First-principles data

Experimentally, BaPPt (P213) has a Sommerfeld coefficient of 2.7 mJ/(mol K²) (from 2.0 to 3.2 K, from the heat capacity, on a polycrystal). At the r²SCAN+rVV10 level, monoclinic BaPPt in #14 shows an energy above the ground-state hull of 20 meV atom⁻¹, an atomization energy per atom of 5.20 eV per atom, a total DOS at the Fermi energy of 0.04 per eV per atom, a band value of the electronic specific heat coefficient of 0.27 mJ/(mol K²), a ρ_calc of 8.12 g/cm³ and a SOC-corrected formation energy of -1.216 eV per atom. According to r2SCAN meta-GGA, tetragonal IrRu₄Sc₅ in #123 has an energy above the ground-state hull of 10 meV atom⁻¹, an atomization energy per atom of 5.93 eV per atom, a total DOS at the Fermi energy of 0.59 per eV per atom, a band value of the electronic specific heat coefficient of 14.0 mJ/(mol K²), a ρ_calc of 8.36 g/cm³ and a SOC-corrected formation energy of -0.679 eV per atom. At the r²SCAN+rVV10 level, Pt3IrS8 in R-3m shows an energy above the ground-state hull of 63 meV atom⁻¹, an atomization energy per atom of 4.62 eV per atom, a total DOS at the Fermi energy of 0.43 per eV per atom, a band value of the electronic specific heat coefficient of 12.1 mJ/(mol K²), a ρ_calc of 7.44 g/cm³ and a SOC-corrected formation energy of -0.408 eV per atom. According to r2SCAN meta-GGA, tetragonal IrLaZr in #129 has an energy above the ground-state hull of 0.0 meV atom⁻¹, an atomization energy per atom of 6.34 eV per atom, a total DOS at the Fermi energy of 1.10 per eV per atom, a band value of the electronic specific heat coefficient of 7.80 mJ/(mol K²), a ρ_calc of 9.40 g/cm³ and a SOC-corrected formation energy of -0.756 eV per atom. According to r2SCAN meta-GGA, tetragonal Ga₂PtY₅ in #140 has an energy above the ground-state hull of 61 meV atom⁻¹, an atomization energy per atom of 4.72 eV per atom, a total DOS at the Fermi energy of 0.77 per eV per atom, a band value of the electronic specific heat coefficient of 14.48 mJ/(mol K²), a ρ_calc of 6.43 g/cm³ and a SOC-corrected formation energy of -0.720 eV per atom. At the r2SCAN meta-GGA level, cubic CrMnTaTi in #216 shows an energy above the ground-state hull of 60 meV atom⁻¹, an atomization energy per atom of 4.85 eV per atom, a total DOS at the Fermi energy of 0.90 per eV per atom, a band value of the electronic specific heat coefficient of 8.48 mJ/(mol K²), a ρ_calc of 9.79 g/cm³ and a SOC-corrected formation energy of -0.013 eV per atom. According to r2SCAN meta-GGA, tetragonal BiNi₂Zr₂ in #127 has an energy above the ground-state hull of 53 meV atom⁻¹, an atomization energy per atom of 5.01 eV per atom, a total DOS at the Fermi energy of 0.40 per eV per atom, a band value of the electronic specific heat coefficient of 4.65 mJ/(mol K²), a ρ_calc of 9.46 g/cm³ and a SOC-corrected formation energy of -0.393 eV per atom. According to r2SCAN meta-GGA, MnNi6Sb in P-6m2 has an energy above the ground-state hull of 58 meV atom⁻¹, an atomization energy per atom of 4.32 eV per atom, a total DOS at the Fermi energy of 0.84 per eV per atom, a band value of the electronic specific heat coefficient of 15.92 mJ/(mol K²), a ρ_calc of 9.18 g/cm³ and a SOC-corrected formation energy of -0.105 eV per atom. According to r2SCAN meta-GGA, tetragonal Co₂La₄Ni in #122 has an energy above the ground-state hull of 134 meV atom⁻¹, an atomization energy per atom of 4.26 eV per atom, a total DOS at the Fermi energy of 0.33 per eV per atom, a band value of the electronic specific heat coefficient of 5.46 mJ/(mol K²) and a ρ_calc of 7.21 g/cm³. At the r2SCAN meta-GGA level, tetragonal P₃Pt₇Sr₂Ta in #119 shows an energy above the ground-state hull of 31 meV atom⁻¹, an atomization energy per atom of 5.66 eV per atom, a total DOS at the Fermi energy of 0.47 per eV per atom, a band value of the electronic specific heat coefficient of 14.3 mJ/(mol K²), a ρ_calc of 13.06 g/cm³ and a SOC-corrected formation energy of -0.910 eV per atom. At the r2SCAN meta-GGA level, hexagonal ordered Ta₂In₀.₅Al₀.₅C in #187 shows an energy above the ground-state hull of 39 meV atom⁻¹, an atomization energy per atom of 7.15 eV per atom, a total DOS at the Fermi energy of 0.38 per eV per atom, a band value of the electronic specific heat coefficient of 3.60 mJ/(mol K²), a ρ_calc of 12.41 g/cm³ and a SOC-corrected formation energy of -0.525 eV per atom. According to r2SCAN meta-GGA, CaNi5Sn in Pnma has an energy above the ground-state hull of 43 meV atom⁻¹, an atomization energy per atom of 4.26 eV per atom, a total DOS at the Fermi energy of 0.83 per eV per atom, a band value of the electronic specific heat coefficient of 13.79 mJ/(mol K²), a ρ_calc of 7.63 g/cm³ and a SOC-corrected formation energy of -0.172 eV per atom. According to r2SCAN meta-GGA, orthorhombic ordered Hf₀.₅Zr₀.₅Si in #26 has an energy above the ground-state hull of 2 meV atom⁻¹, an atomization energy per atom of 6.26 eV per atom, a total DOS at the Fermi energy of 0.21 per eV per atom, a band value of the electronic specific heat coefficient of 0.96 mJ/(mol K²), a ρ_calc of 7.82 g/cm³ and a SOC-corrected formation energy of -0.918 eV per atom. According to r²SCAN+rVV10, monoclinic ordered AuTe₀.₅Se₀.₅ in #8 has an energy above the ground-state hull of 9 meV atom⁻¹, an atomization energy per atom of 3.28 eV per atom, a total DOS at the Fermi energy of 0.16 per eV per atom, a band value of the electronic specific heat coefficient of 0.74 mJ/(mol K²), a ρ_calc of 10.08 g/cm³ and a SOC-corrected formation energy of -0.063 eV per atom. At the r2SCAN meta-GGA level, triclinic CdEuO₇P₂ in #2 shows an energy above the ground-state hull of 1 meV atom⁻¹, an atomization energy per atom of 5.27 eV per atom, a total DOS at the Fermi energy of 0.19 per eV per atom, a band value of the electronic specific heat coefficient of 5.0 mJ/(mol K²) and a ρ_calc of 5.15 g/cm³. According to r2SCAN meta-GGA, orthorhombic Co₂IrNi₃ in #65 has an energy above the ground-state hull of 15 meV atom⁻¹, an atomization energy per atom of 5.10 eV per atom, a total DOS at the Fermi energy of 0.58 per eV per atom, a band value of the electronic specific heat coefficient of 8.22 mJ/(mol K²), a ρ_calc of 11.79 g/cm³ and a SOC-corrected formation energy of -0.011 eV per atom. At the r2SCAN meta-GGA level, Sr2GaIrO6 in C2/m shows an energy above the ground-state hull of 17 meV atom⁻¹, an atomization energy per atom of 5.20 eV per atom, a total DOS at the Fermi energy of 0.28 per eV per atom, a band value of the electronic specific heat coefficient of 6.5 mJ/(mol K²), a ρ_calc of 7.43 g/cm³ and a SOC-corrected formation energy of -2.159 eV per atom. According to r2SCAN meta-GGA, tetragonal AgCu₂Mg₂Sc₅ in #127 has an energy above the ground-state hull of 52 meV atom⁻¹, an atomization energy per atom of 3.55 eV per atom, a total DOS at the Fermi energy of 0.92 per eV per atom, a band value of the electronic specific heat coefficient of 21.7 mJ/(mol K²) and a ρ_calc of 4.02 g/cm³. When Ti2S3 (phase not stated) is measured, the density is 3.58 g/cm³. According to r2SCAN meta-GGA, trigonal titanium(III) sulfide (Ti2S3) in #163 has an energy above the ground-state hull of 18 meV atom⁻¹, an atomization energy per atom of 5.27 eV per atom, a total DOS at the Fermi energy of 0.60 per eV per atom, a band value of the electronic specific heat coefficient of 7.05 mJ/(mol K²) and a ρ_calc of 3.60 g/cm³. At the r2SCAN meta-GGA level, BaAu2Al2 in I4/mmm shows an energy above the ground-state hull of 112 meV atom⁻¹, an atomization energy per atom of 3.79 eV per atom, a total DOS at the Fermi energy of 0.60 per eV per atom, a band value of the electronic specific heat coefficient of 7.05 mJ/(mol K²), a ρ_calc of 8.28 g/cm³ and a SOC-corrected formation energy of -0.596 eV per atom. According to r2SCAN meta-GGA, tetragonal OsSiYb in #129 has an energy above the ground-state hull of 4 meV atom⁻¹, an atomization energy per atom of 5.56 eV per atom, a total DOS at the Fermi energy of 0.91 per eV per atom, a band value of the electronic specific heat coefficient of 6.45 mJ/(mol K²), a ρ_calc of 11.25 g/cm³ and a SOC-corrected formation energy of -0.623 eV per atom. According to r²SCAN+rVV10, rhombohedral Se₈Ti₃V in #166 has an energy above the ground-state hull of 22 meV atom⁻¹, an atomization energy per atom of 4.61 eV per atom, a total DOS at the Fermi energy of 0.32 per eV per atom, a band value of the electronic specific heat coefficient of 9.2 mJ/(mol K²) and a ρ_calc of 5.13 g/cm³. According to r2SCAN meta-GGA, tetragonal AgAlCaGa₂ in #119 has an energy above the ground-state hull of 0.0 meV atom⁻¹, an atomization energy per atom of 3.24 eV per atom, a total DOS at the Fermi energy of 0.35 per eV per atom, a band value of the electronic specific heat coefficient of 4.15 mJ/(mol K²) and a ρ_calc of 5.25 g/cm³. According to r²SCAN+rVV10, monoclinic ordered TlAgSe₁.₅S₀.₅ in #5 has an energy above the ground-state hull of 29 meV atom⁻¹, an atomization energy per atom of 2.99 eV per atom, a total DOS at the Fermi energy of 0.006 per eV per atom, a band value of the electronic specific heat coefficient of 0.052 mJ/(mol K²), a ρ_calc of 6.72 g/cm³ and a SOC-corrected formation energy of -0.205 eV per atom. According to r2SCAN meta-GGA, PdPtCuAl in Pmmm has an energy above the ground-state hull of 7 meV atom⁻¹, an atomization energy per atom of 5.01 eV per atom, a total DOS at the Fermi energy of 0.16 per eV per atom, a band value of the electronic specific heat coefficient of 1.52 mJ/(mol K²), a ρ_calc of 11.92 g/cm³ and a SOC-corrected formation energy of -0.677 eV per atom. At the r2SCAN meta-GGA level, Mn₂Ti Laves phase shows an energy above the ground-state hull of 0.0 meV atom⁻¹, an atomization energy per atom of 3.85 eV per atom, a total DOS at the Fermi energy of 0.56 per eV per atom, a band value of the electronic specific heat coefficient of 3.96 mJ/(mol K²) and a ρ_calc of 6.16 g/cm³. According to r2SCAN meta-GGA, cubic Co₆La₁₂Sr in #204 has an energy above the ground-state hull of 90 meV atom⁻¹, an atomization energy per atom of 4.04 eV per atom, a total DOS at the Fermi energy of 0.78 per eV per atom, a band value of the electronic specific heat coefficient of 35.0 mJ/(mol K²) and a ρ_calc of 6.25 g/cm³. At the r2SCAN meta-GGA level, monoclinic Se₃V₂ in #15 shows an energy above the ground-state hull of 33 meV atom⁻¹, an atomization energy per atom of 4.36 eV per atom, a total DOS at the Fermi energy of 0.23 per eV per atom, a band value of the electronic specific heat coefficient of 2.70 mJ/(mol K²) and a ρ_calc of 5.63 g/cm³. According to r2SCAN meta-GGA, orthorhombic Ag₂BaS₄V in #23 has an energy above the ground-state hull of 26 meV atom⁻¹, an atomization energy per atom of 4.10 eV per atom, a total DOS at the Fermi energy of 0.20 per eV per atom, a band value of the electronic specific heat coefficient of 3.68 mJ/(mol K²) and a ρ_calc of 4.68 g/cm³. According to r2SCAN meta-GGA, cubic Hf₆SnTa in #200 has an energy above the ground-state hull of 89 meV atom⁻¹, an atomization energy per atom of 6.23 eV per atom, a total DOS at the Fermi energy of 1.18 per eV per atom, a band value of the electronic specific heat coefficient of 22.24 mJ/(mol K²), a ρ_calc of 13.23 g/cm³ and a SOC-corrected formation energy of -0.058 eV per atom. According to r2SCAN meta-GGA, cubic Au₂NiZn in #225 has an energy above the ground-state hull of 55 meV atom⁻¹, an atomization energy per atom of 3.33 eV per atom, a total DOS at the Fermi energy of 0.44 per eV per atom, a band value of the electronic specific heat coefficient of 4.12 mJ/(mol K²), a ρ_calc of 14.69 g/cm³ and a SOC-corrected formation energy of -0.101 eV per atom. According to r2SCAN meta-GGA, tetragonal AuHfNbTi in #99 has an energy above the ground-state hull of 66 meV atom⁻¹, an atomization energy per atom of 5.50 eV per atom, a total DOS at the Fermi energy of 0.96 per eV per atom, a band value of the electronic specific heat coefficient of 9.08 mJ/(mol K²), a ρ_calc of 11.73 g/cm³ and a SOC-corrected formation energy of -0.296 eV per atom.